The first ionization potential of hydrogen is 1312 kJ/mol.

Sodium's first ionization potential is 496 kJ/mol.